Cu₅Co₂O₇ (C2/m) | r2SCAN+U | largest atomic moment: 2.56 μB | magnetisation: 0.00 T | lead of parallel spins over the best other order: -97 meV per magnetic atom
AlI3 (P21/c) | r2SCAN+rVV10 | magnetic moment: 0.00 μB/atom
CsLiZrSe₃ (Cmcm), spin polarization neglected | r²SCAN | formation energy: -1.59 eV/atom
CaLa₃Sb₄ (Pm3̄m) | r²SCAN | density: 5.63 g/cm³ | energy above competing phases: 74 meV/atom | cohesive energy: 4.36 eV/atom | states at Fermi level: 0.61 per eV per atom
V₄TeS₈Br₄ (Pmmn), bands: r2scan | r²SCAN | width W of the frontier d bands: 1.76 eV | strongest hopping in the frontier d bands: 0.572 eV | dimensions in which the strong hoppings join the ions: 0.00 | spread of the frontier d orbitals' levels: 0.18 eV
EuGaBS₄ (P2) | r²SCAN | largest atomic moment: 6.86 μB | magnetisation: 0.56 T | lead of parallel spins over the best other order: 2 meV per magnetic atom
KBiP₂S₆ (Pc) | r2SCAN+rVV10 | volume: 23.5 Å³/atom [observed: KBiP2S6 (P21): volume = 24.25 Å³/atom (293 K, diffraction)]
BiSbTe₃ (R3m), two-dimensional (2D) nanosheet, 1-layer | PET-OMAD-S+D3(BJ) (machine-learned potential) | cleavage energy: 0.75 J/m2